First-principles data

Ta6O (space group No. 12) | DFT-r2SCAN | average QTAIM atomic volume of Ta 17.5 Å3 | average QTAIM atomic volume of O 8.7 Å3
PtBe5 (space group F-43m) | r²SCAN with spin–orbit coupling (remark: The undoped crystal's own electrons and holes change the coefficient by 10 μV/K or more up to 10¹⁹ per cm³ at 300 K, up to 10²⁰ at 600 K and up to 10²⁰ at 900 K, and the second set's often at heavier doping and lower temperature too. Those values hang on the gap, and on giving electrons and holes the same relaxation time. HSE06 gives these bands a gap of 0.31 eV) | intrinsic Seebeck coefficient at 300 K 75 uV/K | intrinsic Seebeck coefficient at 600 K 95 uV/K | intrinsic Seebeck coefficient at 900 K 79 uV/K
ZnTe (space group No. 160) | r²SCAN0 | calculated electronic band gap 3.2 eV [observed: ZnTe (cubic, F-43m): band gap = 2.28 eV (300 K, direct)]
Rb3LiSi4 (space group No. 62) | r²SCAN shifted to the HSE06 gap | calculated onset–gap separation (E_onset − E_gap) 0.18 eV | direct optical absorption onset E_onset at 10 μm⁻¹ 2.37 eV | coefficient of direct absorption for 589 nm light 0.58 per μm | ideal solar cell efficiency for a 0.5 μm thick absorber with direct absorption only 19.5 %
BaSrRhGe (11-20) surface (space group No. 160), film thickness 4.3 Å | HSEsol+SOC | calculated electronic band gap 0.0 eV
α-Mg3Sb2 | DFT-r2SCAN | formation energy per atom -0.5 eV per atom [observed: formation enthalpy = -71.74 kcal/mol (α, 298 K)]
Sr2Ir2Cu (space group No. 71) | DFT-r2SCAN | strontium 4d density of states at the Fermi energy per eV per strontium atom 0.17 | iridium 5d density of states at the Fermi energy per eV per iridium atom 0.40 | copper 3d density of states at the Fermi energy per eV per copper atom 0.047
bridgmanite (MgSiO3), point defect V(O), position 8d, fractional coordinates 0.2, 0.55, 0.7, growth limit with the lowest E_form for this defect | r²SCAN with HSE06 band edges | formation energy at the VBM for charge state +2 -5.98 eV | formation energy at the VBM for charge state +1 -1.94 eV | formation energy at the VBM for charge state 0 2.38 eV | formation energy at the VBM for charge state -1 9.14 eV | formation energy at the VBM for charge state -2 16.30 eV
BaBi2Nb2O9 (space group No. 36) | DFT-r2SCAN | phonon free energy at 50 K 57 meV atom⁻¹ | phonon free energy at 100 K 55 meV atom⁻¹ | phonon free energy at 200 K 42 meV atom⁻¹ | phonon free energy at 298 K 21 meV atom⁻¹ | phonon free energy at 600 K -80 meV atom⁻¹ | phonon free energy at 1000 K -271 meV atom⁻¹
La3YO6 (space group R-3), Y vacancy, site 3a at 0 0 0, in the growth that favours it most | r²SCAN with HSE06 band edges (remark: further charges may be stable) | formation energy (E_F = E_g/2) 1.74 eV
largely disordered IrY on amorphous Al2O3 with 2 O/nm² between them | DFT-r2SCAN (remark: a learned potential made the glass; this method failed its lab check) | WF_eff 3.527 eV
Y8As3NSe4 (space group No. 166) | DFT-r2SCAN | ρ × λ (worst axis) 30.4 ×10⁻¹⁶ Ω m²
BiMnF5 (space group No. 15) | r²SCAN+U | energy separation to the next valence band of the same spin 0.27 eV
Cr2Se3 (space group No. 163), point defect Zn(Cr) (site 2 of 3), 1 out of 16 | DFT-PBEsol | a-axis length 6.234 angstrom | lattice constant c 11.49 angstrom | mean dopant–neighbour distance over the 6 closest atoms 2.593 angstrom | volumetric strain based on volume per atom 0.157 %
r-BS (space group No. 166) | DFT-HSE06 | calculated min. direct gap 4.27 eV | calculated energy gap including spin-orbit interaction 2.95 eV [observed: band gap = 3.1 eV (rhombohedral layered r-BS, powder, 300 K, UV-visible absorption spectroscopy)]
orthorhombic GdMn2O5 | r²SCAN+U and HSE06 | static dielectric constant κ 14
Y2MgZrO (space group No. 123) | DFT-r2SCAN | imaginary part of the interband dielectric function at 3 eV 11 | imaginary part of the interband dielectric function at 5 eV 4.5
Zn2BiI (space group No. 123) | DFT-r2SCAN | volume 26 Å3/atom
TlSc3(BO3)4 (space group No. 155) | DFT-r2SCAN | formation energy per atom -2.9 eV per atom
Cu2Ru2O5 (space group No. 1) | DFT-r2SCAN | density 6.78 g/cc | cohesive energy E_c 4.70 eV per atom | total density of states (TDOS) at E_F 0.224 per eV per atom
CoNi2 (001) surface (space group No. 141), film thickness 10.3 Å | DFT-PBEsol | surface energy per unit area 2.9 J/m2
Ge7Nb3N12 (space group P63/mcm) | DFT-r2SCAN | formation energy per atom -0.3 eV per atom
Sr6Sc2Al4O15 (space group No. 5), point defect Fe(Sc), at the allowed chemical potentials that minimize its formation energy | r²SCAN with HSE06 band edges | formation energy (E_F = E_g/2) 0.75 eV
Eu2H3Cl (space group No. 164) | DFT-r2SCAN | root-mean-square displacement of Eu along one axis at 0 K 0.038 angstrom | root-mean-square displacement of H along one axis at 0 K 0.146 angstrom | root-mean-square displacement of Cl along one axis at 0 K 0.059 angstrom